Computed values

[r²SCAN+U] Sr2Ni3F12 (space group R-3): average volume per atom = 13 Å³ per atom
[PBE] tetragonal lanthanum sulfide bromide (space group P4/nmm): average volume per atom = 29 Å³ per atom
[r²SCAN+rVV10] orthorhombic CsYZnTe3 (space group Cmcm): average volume per atom = 36 Å³ per atom; vs experiment: volume 35.46 Å³/atom (153 K, diffraction)
[PBE+D4] scheelite-type NaO4I: average volume per atom = 15 Å³ per atom; vs experiment: volume 14.18 Å³/atom (diffraction)
[r2SCAN] Ba2CaHgO4 (space group P4/mmm): average volume per atom = 21 Å³ per atom
[r2SCAN] cubic RbPdH3 (space group Pm-3m): average volume per atom = 12 Å³ per atom
[PBEsol] trigonal YScInN3 (space group P3m1): average volume per atom = 13 Å³ per atom
[r²SCAN+D4] trigonal LiCd2Cl5 (space group P3m1): average volume per atom = 24 Å³ per atom
[PET-OMAD-S+D3(BJ) (machine-learned potential)] tetragonal Cd2ZnSe3 (space group I-4m2): average volume per atom = 25 Å³ per atom
[r²SCAN+rVV10] NaTa3S6 (space group R32): average volume per atom = 21 Å³ per atom
[r²SCAN+rVV10] trigonal K2TiV2O8 (space group P-3m1): average volume per atom = 17 Å³ per atom
[PBEsol] antiperovskite Ca3NSb, -3% biaxial strain in the (111) plane: average volume per atom = 21 Å³ per atom; vs experiment: unstrained Ca3NSb (Pm-3m): volume 22.87 Å³/atom (diffraction)